Calculated properties

| Crystal | Symmetry | System | Functional | Remark | Result | observed |
|---|---|---|---|---|---|---|
| tetragonal BF$_4$Ga | I-42m | - | DFT (r2SCAN) | - | ΔE$_f$ -2.62 eV atom⁻¹ | - |
| tetragonal CeIr$_2$Si$_2$ | P4/nmm | - | DFT (r2SCAN) | - | volume per atom 17.0 Å³/atom | CeIr2Si2 (I4/mmm): volume 17.00 Å³/atom (diffraction) |
| MoS2 on BiOI | - | - | HSE06 with r²SCAN's spin-orbit shift | - | calculated band gap of BiOI 2.01 eV; calculated band gap of MoS$_2$ 2.07 eV | - |
| cubic AgBaPdSr | F-43m | - | PET-OMat-S (machine-learned potential) | - | longitudinal sound speed in the polycrystalline material 2.881 km/s; speed of sound (shear waves, polycrystal) 1.504 km/s; Debye characteristic temperature from elastic data 160.4 K | - |
| orthorhombic Ba$_2$Mg$_5$Zn$_3$ | Ibam | - | DFT (r2SCAN) | - | electric field gradient (EFG) V$_{zz}$ at barium nuclei 3.01 ×10²¹ V/m²; quadrupole asymmetry parameter for barium 0.20; magnitude of the Ba quadrupole coupling constant 17.2 MHz; highest nuclear quadrupole resonance frequency of barium 8.65 MHz | - |
| monoclinic Np$_2$PuRb$_3$Se$_6$ | C2/m | - | r²SCAN+rVV10 | - | depth of the other spin channel's band edge below the valence band maximum 1.58 eV; spin splitting between the conduction band edges 0.82 eV | - |
| orthorhombic AlO$_4$Sb | Cmmm | holes | r²SCAN+SOC | - | peak τ-scaled power factor σS²/τ at 300 K 4.7 ×10¹⁰ W/(m K² s); peak τ-scaled power factor σS²/τ at 600 K 13 ×10¹⁰ W/(m K² s); peak τ-scaled power factor σS²/τ at 900 K 23 ×10¹⁰ W/(m K² s) | - |
| triclinic BaO$_7$P$_2$Zn | P-1 | evaluated at temperature T = 300 K | DFT (r2SCAN) | - | phonon thermal conductivity 1.6 W/m·K; lattice thermal conductivity κ$_{pure}$ of isotopically pure material 1.6 W/m·K; lattice thermal conductivity at a grain size of 100 nm 1.3 W/m·K; lattice thermal diffusivity 0.75 mm²/s; C$_V$ per unit volume 2.13 MJ/(m³ K); heat-capacity-weighted anharmonic linewidth (% of frequency) 3.0 | - |
| P-62m Pd2Si(10-10) on Fm-3m SrS(100) | - | - | r²SCAN+rVV10 | - | minimum interfacial distance 2.32 angstrom; dipole potential step across the interface 1.91 eV | - |
| tetragonal Be$_5$Se$_2$Te$_3$ | I-4m2 | holes | r²SCAN+SOC | - | thermoelectric power (TEP) at 900 K with doping of 1e+18 per cubic centimetre 602 μV K⁻¹; thermoelectric power (TEP) at 900 K with doping of 1e+19 per cubic centimetre 407 μV K⁻¹; thermoelectric power (TEP) at 900 K with doping of 1e+20 per cubic centimetre 230 μV K⁻¹; thermoelectric power (TEP) at 900 K with doping of 1e+21 per cubic centimetre 93 μV K⁻¹ | - |
| orthorhombic La$_{12}$SnZn$_5$ | Immm | - | DFT (r2SCAN) | - | smallest zinc–zinc separation d$_{min}$ 2.58 angstrom; La–Zn nearest-neighbor distance 3.03 angstrom; La–Sn nearest-neighbor distance 3.42 angstrom | - |
| corundum-type V2O3 | R-3c | - | DFT-PBEsol | doubtful | lowest zone-center optical phonon frequency (negative if imaginary) 228.2 cm^-1 | - |
| tetragonal AlCaPdSi$_2$ | I-4m2 | - | DFT (r2SCAN) | - | volume per atom 17.5 Å³/atom | - |
| MgS | R3m | interstitial S, in the growth that favours it most | r²SCAN with HSE06 band edges | - | E$_{form}$ at the VBM (q = -2) 7.93 eV | - |
| tetragonal Ca$_2$Cu$_3$Nd$_2$O$_8$ | I4/mmm | - | DFT (r2SCAN) | - | volume per atom 12.2 Å³/atom | - |
| rhombohedral Ag$_3$Cl$_8$Na$_3$Zn | R-3m | - | r²SCAN shifted to the HSE06 gap | - | direct absorption edge (α = 1 μm⁻¹) 5.15 eV; calculated blueshift of the absorption onset from the bandgap 0.91 eV; direct absorption edge (α = 10 μm⁻¹) 6.09 eV; 589 nm absorption coefficient due to k-conserving transitions 0.00 per μm; ideal solar conversion efficiency of a 0.5 micron thick PV cell without phonon-assisted absorption 0.0 % | - |
| tetragonal Ba$_3$O$_5$Si | I4/mcm | - | r²SCAN+rVV10 | - | effective mass of electrons 1.76 m_0 | - |
| orthorhombic BrI$_2$Li$_2$Na | Cmc2$_1$ | - | r²SCAN+rVV10 | - | energy above the convex hull 50 meV per atom; E$_{coh}$ per atom 2.94 eV atom⁻¹; calculated density 3.15 g cm⁻³; heat of formation with spin-orbit effects included -1.463 eV atom⁻¹ | - |
| tetragonal AgAu$_2$Pd$_2$Sn | P-4m2 | at the lattice parameters of Au$_2$AgIn$_2$Sn | hybrid DFT (HSE06) | - | calculated band gap E$_g$ 0.00 eV | - |
| tetragonal Pd$_9$YZn$_2$ | P4/mmm | - | DFT (r2SCAN) | - | electric field gradient (EFG) V$_{zz}$ at yttrium nuclei -1.12 ×10²¹ V/m²; quadrupole asymmetry parameter for yttrium 0.00; electric field gradient (EFG) V$_{zz}$ at zinc nuclei -0.32 ×10²¹ V/m²; quadrupole asymmetry parameter for zinc 0.00; magnitude of the Zn quadrupole coupling constant 0.944 MHz; highest nuclear quadrupole resonance frequency of zinc 0.283 MHz | - |
| monoclinic CaMoO$_3$ | C2/c | - | r²SCAN+U | - | asymptotic Curie temperature -127 K | - |
| tetragonal Al$_2$BaGe$_2$ | I4/mmm | - | DFT (r2SCAN) | - | avg. Bader charge (Ba) 1.25 e; avg. Bader charge (Al) 0.87 e; avg. Bader charge (Ge) -1.50 e | - |
| monoclinic K$_2$Co(SO$_4$)$_2$·6H$_2$O | P2$_1$/c | - | r²SCAN+U | - | electric field gradient (EFG) V$_{zz}$ at potassium nuclei -0.62 ×10²¹ V/m²; quadrupole asymmetry parameter for potassium 0.81; magnitude of the K quadrupole coupling constant 0.909 MHz; highest nuclear quadrupole resonance frequency of potassium 0.502 MHz; electric field gradient (EFG) V$_{zz}$ at cobalt nuclei 10.5 ×10²¹ V/m²; quadrupole asymmetry parameter for cobalt 0.44 | - |
| monoclinic Bi$_2$O$_5$Ti | C2/c | - | DFT (r2SCAN) | without LO-TO splitting | maximum zone-center phonon frequency (no LO-TO splitting) 791 cm^-1 | - |
| monoclinic Pt$_2$S$_4$Se$_4$TiZr | C2/m | - | rVV10 | without LO-TO splitting | maximum zone-center phonon frequency (no LO-TO splitting) 300 cm^-1 | - |
| ε1-Cu$_3$Ge | Pmmn | - | DFT-PBEsol | - | phonon-limited electrical resistivity at 300 K in the lowest-resistivity direction 6.06 micro-ohm cm; resistivity anisotropy ρ$_{max}$/ρ$_{min}$ 1.54; ρ$_{ph}$(77 K) from Ziman's resistivity formula 1.23 micro-ohm cm; temperature coefficient of resistivity (TCR) due to electron-phonon scattering at 300 K 0.357 % per K; Drude scattering time τ at 300 K 13.8 fs; plasma frequency (PBEsol) 6.94 eV | - |
| rhombohedral B$_2$CeO$_6$Rb$_2$ | R-3m | - | DFT (r2SCAN) | - | electric field gradient (EFG) V$_{zz}$ at boron nuclei 2.63 ×10²¹ V/m²; quadrupole asymmetry parameter for boron 0.00; magnitude of the B quadrupole coupling constant 2.59 MHz; highest nuclear quadrupole resonance frequency of boron 1.29 MHz; electric field gradient (EFG) V$_{zz}$ at oxygen nuclei -5.68 ×10²¹ V/m²; quadrupole asymmetry parameter for oxygen 0.74 | - |
| Zn$_x$Pb$_{1-x}$Te (x = 0.943) | F-43m | substitutionally disordered alloy | hybrid DFT (HSE06) | - | calculated band gap E$_g$ 1.86 eV | - |
| ScCmGe2O7 | C2 | - | hybrid DFT (HSE06) | - | calculated direct gap E$_g$^dir 4.97 eV; calculated electronic band gap E$_g$ with SOC included 4.35 eV | - |
| La2MoMnSi2C | Cm | - | DFT (r2SCAN) | - | magnetization M 0.00 μB per atom | - |
| cubic NNb | Fm-3m | isolated Al solute atom | DFT (r2SCAN) | it replaces Nb | solution enthalpy at the solid solubility limit 0.30 eV; volume change -4.3 Å³ per solute atom | - |
| 3C-Ag(100)/monoclinic Ba$_3$P$_{14}$(011) | - | - | r²SCAN+rVV10 | - | minimum interfacial distance 2.42 angstrom; dipole potential step across the interface 0.513 eV | - |